We ran r2SCAN's bands fitted to HSE06's (with spin-orbit coupling) on CuBe2AlTe4 (No. 121) and found that its bandgap of the input band structure (HSE06 with SOC) is 2.01 eV. When Ca2SnSiO4IBr (No. 2) is calculated with r2SCAN+rVV10, the volume per atom is 21.0 A^3/atom. When La2Ni5Cu12 (No. 166) is calculated with r2SCAN, the plasma frequency ωp is 3.02 eV, the rms electron group velocity at EF is 3.29 ×10⁵ m/s, the ρ0λ product is 19.7 ×10⁻¹⁶ Ω m², the lowest Drude plasma frequency is 2.90 eV, the Drude plasma energy (maximum over directions) is 3.25 eV and the ρλ product along the best axis is 17.2 ×10⁻¹⁶ Ω m². When Co at an interstitial site in WO3 (tungsten trioxide) (No. 14) (in the growth environment that most promotes this defect) is calculated with r2SCAN with HSE06 band edges (remark: further charges may be stable), the defect formation energy at mid-gap is -1.66 eV. We ran r2SCAN on Ba(O2)F (Cm) and found that its mean Ba Bader volume is 23.9 Å3, its mean O Bader volume is 14.0 Å3 and its mean F Bader volume is 15.2 Å3. When LiPb(11-20)/SrIn2P2(0001) is calculated with r2SCAN+rVV10 (remark: this method failed a lab check: work of separation), the work of separation W_sep is 1.44 J m-2. We ran PBEsol+DMFT on Ti3Co5Al2 (No. 123) (under biaxial strain of +1.2% in the (001) plane) and found that its computed bandgap is 0.00 eV. We ran r2SCAN on Zn2Ga6Sn (No. 12) and found that its plasma frequency ωp is 7.49 eV, its rms electron group velocity at EF is 10.8 ×10⁵ m/s, its ρ0λ product is 10.1 ×10⁻¹⁶ Ω m², its lowest Drude plasma frequency is 7.21 eV, its Drude plasma energy (maximum over directions) is 7.77 eV and its ρλ product along the best axis is 9.33 ×10⁻¹⁶ Ω m². When MgCrO4 (Cmcm) is calculated with r2SCAN, the ν of the strongest IR band is 844 1/cm, the IIR of the strongest band is 986 km/mol, the total infrared absorption intensity is 3730 km/mol and the highest polar longitudinal optical phonon frequency is 1053 1/cm. We ran r2SCAN with HSE06 band edges on interstitial O in MgP2O6 (C2/c) (in the growth that favours it most) and found that its energy of formation for net charge +2 with the electron chemical potential at the VBM is 2.40 eV, its energy of formation for net charge +1 with the electron chemical potential at the VBM is 2.25 eV, its energy of formation for net charge 0 with the electron chemical potential at the VBM is 3.73 eV, its energy of formation for net charge -1 with the electron chemical potential at the VBM is 7.05 eV and its energy of formation for net charge -2 with the electron chemical potential at the VBM is 10.01 eV. When InAl3AsSb3 (No. 8) (under biaxial strain of +1% in the (001) plane) is calculated with r2SCAN+D4, the volume per atom is 29.0 A^3/atom. When Ra2Pb(AsO4)2 (R-3m) is calculated with r2SCAN, the volume per atom is 16.2 A^3/atom. We ran derived from Eliashberg theory (on r2SCAN's linear response, with PBEsol's spin-orbit correction) on IrSi2 (No. 225) and found that its pair-breaking current density in the absence of defects is 26.9 MA/cm². When K2AsOF5 (No. 107) is calculated with MS-PBEl, the volume per atom is 17.3 A^3/atom. We ran BLYP on ZrPt2 (No. 139) and found that its heat of formation is -1.10 eV/atom. When Mn2As (P4/nmm) (double counting: fixed, bands: pbesol, kelvin: 600) is calculated with PBEsol+DMFT at 600 K with a fixed double counting, the share of the density of states projected onto magnetic ions at the poorer gap edge in dynamical mean-field theory (0 if there is no gap or a wide band sets it) is 0.00 %. When MgNiCu4Zn2 (No. 123) is calculated with r2SCAN, the interband imaginary permittivity ε″ at 0.5 eV is 75, the interband imaginary permittivity ε″ at 0.75 eV is 29, the interband imaginary permittivity ε″ at 1 eV is 15, the interband imaginary permittivity ε″ at 1.25 eV is 12, the interband imaginary permittivity ε″ at 1.5 eV is 16 and the interband imaginary permittivity ε″ at 2 eV is 14. When 2H-tin disulfide (under +0.75% shear between [1-100] and [0001]) is calculated with rev-vdW-DF2 (remark: doubtful: the differences between the cells may be largely numerical noise or rounding), the c-axis lattice thermal conductivity at room temperature is 2.152 W/(m K). As measured, SnS2 (P-3m1) has a thermal conductivity of 3.45 W/(m K) (nanostructure, 16 nm, in the basal plane, 295 K, microfabricated thermoelectric measurement platform). We ran r2SCAN on RbCaPO4 (P21/m) and found that its magnitude of e²qQ/h at the Ca site is 1.79 MHz, its highest nuclear quadrupole resonance frequency of calcium is 0.384 MHz, its principal EFG component Vzz at the P site is -0.95 ×10²¹ V/m² and its η of the EFG at P is 0.54. When MgHF (No. 31) is calculated with evGW0@PBEsol, the strong-absorption onset (α = 10 μm⁻¹) is 8.843 eV, the reflectance R at λ = 589 nm is 3.707 %, the refractive index at a wavelength of 589 nm is 1.477, the extinction coefficient k at 589 nm is 0.000, the refractive index at a wavelength of 193 nm is 1.614 and the extinction coefficient k at 193 nm is 0.000. When CH6GeI3N3 (No. 14) is calculated with r2SCAN+rVV10, the Bader partial charge averaged over Ge sites is 0.74 e, the Bader partial charge averaged over C sites is 1.87 e, the Bader partial charge averaged over N sites is -1.30 e, the Bader partial charge averaged over H sites is 0.47 e and the Bader partial charge averaged over I sites is -0.50 e. When CuMnS2(001) (No. 122) is calculated with r2SCAN, the γ_surf is 0.88 J m-2. We ran r2SCAN+rVV10 on Mo(110) on Ti2N(101) (anti-rutile structure) and found that its work of separation W_sep is 3.77 J m-2, its work of adhesion Wad (at most 2γ_metal) is 3.77 J m-2, its contact angle is 83.3 degrees and its interfacial separation is 1.95 Å. We ran r2SCAN on Li4VO4F (No. 9) and found that its volume per atom is 11.0 A^3/atom.